Simulation summary

CaFeSi2O6 hedenbergite
functional: PBEsol+DMFT at 600 K
relative spectral weight of the magnetic ions at the poorer edge of that gap: 2 %

KMn2O5 (P-1)
functional: PBE
density ρ: 3.46 g cm⁻³
E_hull (compound itself excluded from the hull): 99 meV per atom
atomization energy per atom: 4.64 eV/atom
DOS at the Fermi level: 0.42 per eV per atom

Bi2NiTiO6 (P21/c)
functional: r2SCAN+U
theoretical electronic band gap: 2.6 eV

Sr2ScAsO6 (P-3m1)
functional: r2SCAN
remark: without LO-TO splitting
maximum zone-center phonon frequency (no LO-TO splitting): 863 1/cm

Rb3Zr4Se8 (R3m)
functional: r2SCAN+rVV10
density ρ: 4.98 g cm⁻³
E_hull (compound itself excluded from the hull): 17 meV per atom
atomization energy per atom: 4.80 eV/atom
DOS at the Fermi level: 0.43 per eV per atom

Li4Mg2AuGa (R3m)
functional: SevenNet-l3i5 (machine-learned potential)
remark: without LO-TO splitting
maximum zone-center phonon frequency (no LO-TO splitting): 330 1/cm

Tl2Au2HfSe4 (P42/nnm)
functional: r2SCAN+rVV10
density ρ: 8.83 g cm⁻³
E_hull (compound itself excluded from the hull): 123 meV per atom
atomization energy per atom: 3.91 eV/atom

CrB-type VB (Cmcm)
functional: r2SCAN
volume per atom: 9 Å^3/atom
experimental value: volume = 9.43 Å³/atom (diffraction)

HfTaSe4 (P2/m)
functional: r2SCAN
Fermi velocity (RMS average): 5.72 10⁵ m/s
largest minus smallest plasma energy calculated with r2SCAN: 3.34 eV

CdHgSTe (R3m), under +0.75% shear between [1-100] and [0001]
functional: Stillinger-Weber (force field)
E_strain: 0.102 meV per atom
shear stress τ: 0.145 GPa

Mn4Co2Si3 (Amm2)
functional: r2SCAN
net spin moment: 1.6 μ_B/atom

Ta2P (Pnnm)
functional: r2SCAN, from the optical spectrum
intraband plasma energy ħω_p: 2.69 eV